Calculated properties

Crystal & Space group & Case & measured & Functional & V/N [Å³ per atom] \\
\hline
thallous molybdate & C2, No. 5 & - & Tl2MoO4 (P-3m1): volume 19.68 Å³/atom (350 K, diffraction) & r²SCAN & 19.5 \\
CuPd$_{2}$Sr$_{2}$ & C2/c, No. 15 & - & - & r²SCAN & 23.1 \\
Y$_{2}$La$_{3}$Ge$_{3}$ & P6$_{3}$/mcm, No. 193 & - & - & r²SCAN & 28.4 \\
Pd2Pt6Cu & P-6m2 & - & - & r²SCAN & 15.0 \\
VAlTe$_{2}$O$_{8}$ & P2$_{1}$/c, No. 14 & - & volume 13.05 Å³/atom (298 K, diffraction) & LDA & 12.0 \\
AlInO$_{3}$ & P6$_{3}$/mmc, No. 194 & - & - & r²SCAN & 10.9 \\
Fe$_{6}$WMo & C2/m, No. 12 & superlattice period 2 + 2 & - & EAM (force field) & 12.5 \\
Sn$_{3}$Se$_{4}$ & R$\bar{3}$m, No. 166 & - & - & r2SCAN+rVV10 & 26.4 \\
ScSbSe$_{3}$ & P2$_{1}$/m, No. 11 & under uniaxial strain of +1% in the [100] direction & - & PET-OMAD-S+D3(BJ) (machine-learned potential) & 24.1 \\
strontium hexafluorophosphate & P$\bar{4}$m2, No. 115 & - & - & r2SCAN+rVV10 & 13.6 \\
Sr$_{2}$SiN$_{2}$F$_{2}$ & P$\bar{3}$m1, No. 164 & - & - & GGA-PBEsol & 17.9 \\
GaScY$_{6}$N$_{8}$ & P2/m, No. 10 & - & - & HSE & 13.5 \\